DFT results

Q: What does DD-RSH-CAM give for AlN (Pbam)?
A: The calculated bandgap is 6.34 eV.
Experimentally, AlN (2H, P63mc) has a band gap of 6.2 eV (300 K).

Q: What does r²SCAN give for TaNb2Si2 (#127)?
A: The avg. Bader charge (Ta) is 0.62 e, the avg. Bader charge (Nb) is 0.83 e and the avg. Bader charge (Si) is -1.14 e.

Task: estimate the r²SCAN shifted to the HSE06 gap result for RbCuTiS3 (#11).
Answer: long-wavelength index of refraction 2.78, electronic dielectric constant 7.75, RI at 589 nm 3.35, long-wavelength birefringence 0.624, refractive-index anisotropy at 589 nm 1.250 and optical absorption edge at 1 μm⁻¹ (direct transitions only) 1.16 eV

Q: What does r²SCAN give for TiNb3Ga4 (#31)?
A: The ratio of absorption cross-section to particle volume for a small sphere suspended in water at wavelengths of 400 to 700 nm is 12 μm²/μm³ and the ratio of absorption cross-section to particle volume for a small sphere suspended in water at wavelengths of 700 to 1350 nm is 4.6 μm²/μm³.

Task: estimate the r²SCAN+rVV10 shifted to the HSE06 gap result for C36H34N4O4 (P-1).
Answer: long-wavelength index of refraction 1.88, electronic dielectric constant 3.53, RI at 589 nm 2.52, long-wavelength birefringence 0.518, refractive-index anisotropy at 589 nm 1.863 and optical absorption edge at 1 μm⁻¹ (direct transitions only) 2.12 eV

Q: What does r²SCAN+rVV10 give for iron diindium tetrasulfide (FeIn2S4) (#121)?
A: The m_h* (ab plane) is 5.7 m_e and the m_h* along c is 6.8 m_e.

Task: estimate the r²SCAN result for NaPdPS4 (I4/mcm).
Answer: volume per atom 23.9 Å3/atom
Measurements on NaPdPS4 (I4/mcm) find a volume of 23.33 Å³/atom (diffraction).

Task: estimate the LAK result for wurtzite cadmium(II) sulfide (#186).
Answer: volume per atom 26.5 Å3/atom
Experimentally, it has a volume of 25.12 Å³/atom (diffraction).

Task: estimate the r²SCAN+SOC result for p-type transport in La2Pt2O7 (#227) (remark: The undoped crystal's own electrons and holes change the coefficient by 10 μV/K or more up to 10¹⁹ per cm³ at 900 K, and the second set's often at heavier doping and lower temperature too. Those values, of which some even have their sign reversed, hang on the gap, and on giving electrons and holes the same relaxation time. r2SCAN usually makes a gap too narrow. HSE06 gives these bands a gap of 2.43 eV; The holes are so heavy that they may hop rather than move in bands, which the calculation assumes).
Answer: Seebeck coefficient α for a doping density of 1e+18/cm³ at 900 K -339 μV K⁻¹, Seebeck coefficient α for a doping density of 1e+19/cm³ at 900 K 610 μV K⁻¹, Seebeck coefficient α for a doping density of 1e+20/cm³ at 900 K 481 μV K⁻¹ and Seebeck coefficient α for a doping density of 1e+21/cm³ at 900 K 282 μV K⁻¹

Q: What does GGA-PBEsol give for Mg2AgSb (#225)?
A: The wavenumber of the lowest-lying optical phonon at the Brillouin zone centre (negative if imaginary) is 65.31 1/cm.

Task: estimate the r²SCAN+rVV10 and r²SCAN result for GeAsP (#4).
Answer: 46 component of the elastic stiffness tensor in Voigt notation 4.0 GPa

Task: estimate the r²SCAN+D3(BJ) result for a 2D sheet of boron monoselenide (BSe) (two layers, turned 180°, Se over Se).
Answer: VBM depth below vacuum 5.74 eV

Task: estimate the r²SCAN result for LiLa2Mg16 (R3m).
Answer: volume per atom 24.7 Å3/atom

Q: What does MACE-MPA-0 (machine-learned potential) give for Rb2KAu3Bi2 (#166) (at 1 GPa) (remark: without LO-TO splitting)?
A: The highest Γ-point phonon frequency is 156 1/cm.

Q: What does r²SCAN+rVV10 with HSE06 band edges give for Ga on the Ag site in chalcopyrite silver gallium diselenide (in the growth that favours it most) (remark: further charges may be stable)?
A: The charge-state +2 formation energy (E_F at the VB maximum) is -0.37 eV, the charge-state +1 formation energy (E_F at the VB maximum) is 0.59 eV and the charge-state 0 formation energy (E_F at the VB maximum) is 1.58 eV.

Q: What does r²SCAN give for dipalladium trioxide (Pd2O3) (#65) (remark: the magnetic order is undecided)?
A: The largest local moment is 0.20 Bohr magnetons, the saturation magnetic polarisation J_s is 0.03 T, the abs((N_↑ − N_↓)/(N_↑ + N_↓)) at E_F is 31 % and the magnetic energy difference ΔE = E_other − E_FM (lowest-energy other order) is 0.9 meV per magnetic atom.

Task: estimate the r²SCAN result for BaLa2F8 (#12) (remark: elastically unstable).
Answer: 46 component of the elastic stiffness tensor in Voigt notation 5.6 GPa

Q: What does r²SCAN+rVV10 with HSE06 band edges give for Te incorporated on the As sublattice in Ca4As3 (#55) (site 4g at 0.14 0.86 0, in the growth that favours it most) (remark: further charges may be stable)?
A: The charge-state +1 formation energy (E_F at the VB maximum) is -0.45 eV, the charge-state 0 formation energy (E_F at the VB maximum) is 0.41 eV and the charge-state -1 formation energy (E_F at the VB maximum) is 1.56 eV.

Task: estimate the r²SCAN+rVV10 result for NaYCl4 (P2/c).
Answer: energy above the ground-state hull 9 meV per atom, cohesive energy 4.30 eV/atom and ρ_calc 2.64 g/cm³

Q: What does r²SCAN give for a neutral Ba vacancy in Ba3YB9O18 (P63/m) (site 2a at 0 0 0.25, Ba-rich)?
A: The energy of formation with atoms fixed at their unrelaxed positions is 12.60 eV and the net magnetic moment change Δμ is 1.9 Bohr magnetons.

Task: estimate the r²SCAN+rVV10 result for Rb2AgCuBr4Cl2 (#139).
Answer: distance between the nearest silver and chlorine atoms 2.44 Å, distance between the nearest copper and bromine atoms 2.44 Å and distance between the nearest rubidium and bromine atoms 3.63 Å

Task: estimate the r²SCAN+U result for inverse spinel nickel gallium oxide (#91) (at 600 K).
Answer: frequency at 50% cumulative lattice thermal conductivity for 100 nm grains 99 1/cm and frequency at 90% cumulative lattice thermal conductivity for 100 nm grains 228 1/cm

Task: estimate the r²SCAN shifted to the HSE06 gap result for Ag2BiF5 (Pnma).
Answer: index of refraction for a-polarized light (589 nm) 1.84, refractive index along the b axis at 589 nm 1.83 and refractive index along the c axis at 589 nm 1.84

Task: estimate the GGA-PBEsol result for Pt2CuAl (#123).
Answer: density of states N(E) averaged over approximately E_F ± 0.2 eV 0.188 states/eV per atom, average v_F 5.778 10⁵ m/s, G_H 93.79 GPa, modulus of elasticity (Hill average) 246.7 GPa, elastic constant C11 333.0 GPa and elastic constant C12 156.5 GPa

Q: What does r²SCAN+U give for Rb3CeBr6 (#14)?
A: The energy above the ground-state hull is 18 meV per atom and the ρ_calc is 3.54 g/cm³.

Q: What does r²SCAN give for a pair made of the H interstitial and P incorporated on the Si sublattice in 3C-carborundum (#216)?
A: The metastable (2+/1+) double donor level above the valence band is 1.29 eV and the metastable (1+/0) donor level above the valence band is 0.54 eV.

Q: What does rVV10 give for AlGaV2O8 (C2/m) (remark: doubtful: it includes the strain energy of another functional's geometry)?
A: The enthalpy of formation is -2.51 eV/atom.

Task: estimate the r²SCAN+rVV10 result for inverse trirutile Mn2TeO6 (#136).
Answer: shear modulus 77 GPa and Young's modulus 203 GPa

Task: estimate the HSE result for NbWMo2 (#225).
Answer: calculated bandgap 0.00 eV

Task: estimate the SCAN result for Ti3Co2Si3 (#63) (+2.4% uniaxial strain along [010]).
Answer: density of states N(E) averaged over approximately E_F ± 0.4 eV 0.734 states/eV per atom

Q: What does r²SCAN+rVV10 give for non-crystalline (ZnO)0.687(GeO2)0.287(Al2O3)0.026 (remark: a learned potential made the glass)?
A: The harmonic vibrational heat capacity per unit mass at 100 K is 0.231 kJ/(kg K), the harmonic vibrational heat capacity per unit mass at 150 K is 0.330 kJ/(kg K), the harmonic vibrational heat capacity per unit mass at 200 K is 0.405 kJ/(kg K), the harmonic vibrational heat capacity per unit mass at 250 K is 0.462 kJ/(kg K), the harmonic vibrational heat capacity per unit mass at 300 K is 0.505 kJ/(kg K) and the harmonic vibrational heat capacity per unit mass at 400 K is 0.561 kJ/(kg K).

Q: What does LAK give for ordered Mg0.2Zn0.8O (#71) (+2% biaxial strain in the (001) plane)?
A: The calculated smallest direct gap is 2.102 eV.
Experimentally, Mg0.2Zn0.8O (alloy, Fm-3m) has a smallest direct gap of 4.73 eV (film, abstract says band gap).